First-principles data

At the r2SCAN+rVV10 level, GaMoO2 (P2/c) shows a theoretical Eg of 0.00 eV.

At the hybrid DFT (HSE06) level, GeSSe (Cc) shows a theoretical Eg of 3.10 eV.

At the hybrid DFT (HSE06) level, RbMgRhCl₆ (P312) shows a theoretical Eg of 3.63 eV.

According to HISS, Sn2Ge3C (P3m1) (+2.4% biaxial strain in the (10-10) plane, other dimensions held) has a theoretical Eg of 0.00 eV.

At the RS-DDH+SOC level, Ca4TeSe3 (R-3m) shows a theoretical Eg of 2.37 eV.

According to hybrid DFT (HSE06), RbCrSe₂ (R3m) has a theoretical Eg of 1.67 eV.

According to DFT (r2SCAN), Rh₃InSnS₂ (R3̄m) has a theoretical Eg of 0.00 eV.

According to hybrid DFT (HSE06), Fe₂RuBr₈ (C2/m) has a theoretical Eg of 1.51 eV.

At the r2SCAN+rVV10 level, SnS3 (R-3m) shows a theoretical Eg of 0.00 eV.

According to hybrid DFT (HSE06), Hf2TiFe6Sn3 (Immm) has a theoretical Eg of 1.58 eV.

According to r2SCAN+rVV10, C5H6Cl3GeN (P21/c) has a theoretical Eg of 2.64 eV.

According to r2SCAN+D3(BJ), InAlO₃ (Cmc2₁) has a theoretical Eg of 3.09 eV.

According to hybrid DFT (HSE06), Rb₂Cd₂SbP (P6̄m2) has a theoretical Eg of 0.09 eV.

Experiment gives Sr2ZnGe2O7 (P-421m) a band gap of 4.31 eV (powder, 295 K, diffuse reflectance). At the hybrid DFT (HSE06) level, melilite-type Sr₂ZnGe₂O₇ shows a theoretical Eg of 5.03 eV.

At the hybrid DFT (HSE06) level, Ag2AtF·H2O (P21) shows a theoretical Eg of 1.49 eV.

According to DFT (r2SCAN), Ag4Cu3Al (I4/mmm) (+3.6% uniaxial strain along [001], other dimensions held) has a theoretical Eg of 0.00 eV.

At the HSE12 level, Pb₂Mg₂SSe₃ (P3m1) (on the lattice of Pb2Cd2SSe3) shows a theoretical Eg of 2.04 eV.

At the r2SCAN+rVV10 level, AlPoI (Pnma) shows a theoretical Eg of 2.38 eV.

At the hybrid DFT (HSE06) level, Rb₂LiYbF₆ (Fm3̄m) shows a theoretical Eg of 6.65 eV.

According to revTPSS, Ba₂Al₄Si₃Sn (P4̄m2) has a theoretical Eg of 0.00 eV.

According to hybrid DFT (HSE06), SrNi₂V₂O₈ (R3̄) has a theoretical Eg of 4.19 eV.

At the DFT (r2SCAN) level, LiCaTeI (R3m) shows a theoretical Eg of 3.54 eV.

According to M06-HF, CuAsN2 (I-42d) has a theoretical Eg of 9.50 eV.

At the r2SCANh level, AuZn₁₆Ge₈Si₈As₃₁ (P1) shows a theoretical Eg of 0.90 eV.

According to hybrid DFT (HSE06), NH4CuPO4·H2O (P21/c) has a theoretical Eg of 4.25 eV.

According to hybrid DFT (HSE06), Cu2InScO4 (C2/m) has a theoretical Eg of 2.57 eV.

At the DFT (r2SCAN) level, La₈RhIr₄ (R3̄m) shows a theoretical Eg of 0.00 eV.

At the PBEsol+U level, Zr2N2O (I4/mmm) shows a theoretical Eg of 1.48 eV.

According to DFT (r2SCAN), LiV₂CS₂ (P3̄m1) has a theoretical Eg of 0.00 eV.

At the hybrid DFT (HSE06) level, YCuGeSe3 (Cmcm) shows a theoretical Eg of 0.93 eV.

At the r2SCAN0 level, La₃Au₃SbAs₂H₃ (R3) shows a theoretical Eg of 1.53 eV.

At the HSEsol level, PbClBr(110) surface (Pnma) (7.8 Å film) shows a theoretical Eg of 4.20 eV.